Calculated properties

[r²SCAN] eskolaite (Cr₂O₃): largest atomic moment = 2.35 μB, magnetisation = 0.00 T, lead of parallel spins over the best other order = -72 meV per magnetic atom [experimental value: ordered moment = 2.8 μB (corundum, for Cr, neutron diffraction)]
[r²SCAN] CsBa(CO3)F [P-6m2]: formation energy = -2.58 eV per atom
[GW (G0W0 from r²SCAN)] orthorhombic MgSiN₂: calculated band gap = 6.28 eV [experimental value: band gap = 5.6 eV (wurtzite-type superstructure, orthorhombic, powder, X-ray absorption and emission spectroscopy)]
[rev-vdW-DF2] TaTe2 [R3m]: density = 9.02 g/cm³, energy above competing phases = 38 meV/atom, states at Fermi level = 1.05 per eV per atom [experimental value: TaTe2 (monoclinic, C2/m): density = 9.4 g/cm³ (298 K)]
[r²SCAN+rVV10] beta-K2SO4-type Cs₂SeO₄ [Pnma]: density = 4.60 g/cm³, energy above competing phases = -184 meV/atom, cohesive energy = 3.86 eV/atom [experimental value: density = 4.4528 g/cm³ (293 K)]
[HSE06, with the vacuum from r²SCAN+rVV10] anti-Ruddlesden-Popper Ba₄Bi₂O(001) surface: surface ionisation energy by HSE06 at the most stable face = 3.66 eV, surface electron affinity by HSE06 = 2.61 eV
[r²SCAN] triclinic CrAs₂O₇ [P1]: calculated band gap = 0.27 eV
[r²SCAN] NaCl-type ZrP: density = 5.48 g/cm³, cohesive energy = 6.05 eV/atom, states at Fermi level = 0.454 per eV per atom [experimental value: density = 5.43 g/cm³ (α, X-ray)]